vacancy-ordered double perovskite rubidium hexachloropalladate; HSE06; computed energy gap 2.27 eV
wurtzite indium arsenide (P6₃mc), +1.6% (101̄0) biaxial strain, out-of-plane dimension fixed; PBEsol; computed energy gap 0.00 eV [expt.: InAs (wurtzite, P63mc): band gap = 0.48 eV (nanostructure, 10 K, polarized photocurrent spectroscopy)]
AgCu₃O₂ (P2); r2SCAN; computed energy gap 0.58 eV
Ti₂PtAgAl₂ (P6̄m2); r2SCAN; computed energy gap 0.00 eV
Yb2HfH8 (Imm2); HSE06; computed energy gap 1.08 eV
Y₂AuGa (P2₁/m); r2SCAN; computed energy gap 0.00 eV
SrO (P63/mmc); HSE06; computed energy gap 4.78 eV [expt.: SrO (Fm-3m): band gap = 5.8 eV]
Sr₂MnO₃ (Immm); PBEsol+DMFT; computed energy gap 0.28 eV
Hf3Zr3O10Se2 (Pc); r²SCAN+rVV10; computed energy gap 1.96 eV
HgBe₄Te₅ (I4̄); HSEsol; computed energy gap 2.49 eV
NpGa3 (P4/mmm); PBEsol+SOC (remark: not the ground state); computed energy gap 0.00 eV
BaTaNbSe₄ (Pbcm); HSE06; computed energy gap 1.01 eV
PdSnSe₂(112̄0) slab (R3̄m), slab thickness = 7.9 Å; HSE06; computed energy gap 0.00 eV
InAlBP₃ (Cm); WC; computed energy gap 0.48 eV
Mg₅FeSiO₈ (Immm); HSE06; computed energy gap 3.63 eV
RbAg₂ReBr₈ (P1̄); HSE06; computed energy gap 0.37 eV
Ba₂Cd₃Ag (R3̄m), in the unit cell of Ba₂Mg₃Ag; HSE03+SOC; computed energy gap 0.00 eV
Pb₂Hf₂Ge₁₁O₃₀ (P3̄1m); HSE06; computed energy gap 2.55 eV
KTeF₅ (potassium pentafluorotellurate) (Pbcm); HSE06; computed energy gap 6.88 eV
Y₃Zn₃Ga₈ (Immm); r2SCAN; computed energy gap 0.00 eV
Nd₂Fe₃CoSi₄ (C222); r2SCAN (remark: 4f levels left out); computed energy gap 0.00 eV
As₂SO₂ (P1), P1 chemical order, 67% hetero-pairs; GW (G₀W₀@HSE06); computed energy gap 4.98 eV
orthorhombic germanium monosulfide (Pnma); RPBE (remark: it relaxed far from the starting structure); computed energy gap 1.76 eV [expt.: band gap = 1.65 eV (orthorhombic, direct)]
HfZr₂Rh₃, (001) thin film, thickness: approx. 15 Å, indexing: ordered cell, substitution: Ir for outermost Rh; HISS; computed energy gap 0.00 eV
HfNb₂Si₂, (100) thin film, ≈10-Å-thick layer, indices in the ordered crystal's lattice basis; r2SCAN; computed energy gap 0.00 eV
BaCu2SnS4 (P3121); HSE06; computed energy gap 1.77 eV [expt.: band gap = 1.88 eV (UV-vis diffuse reflectance)]
Ba₂TiSe₄ (I4/mmm); r²SCAN+rVV10; computed energy gap 0.00 eV
Rb₂KBiBr₆ (P2₁/c); r²SCAN+rVV10; computed energy gap 3.94 eV
NaSbV₄O₁₂ (P1̄), (001) in-plane biaxial strain of +3%; vdW-DF-cx; computed energy gap 1.66 eV
Cs6SbTe5O11F7 (P1); HSE06; computed energy gap 4.95 eV
Se₂S (P2₁), at 2 GPa; HSE06+D3; computed energy gap 2.25 eV
Li₂CeYF₈ (I4̄); HSE06; computed energy gap 4.87 eV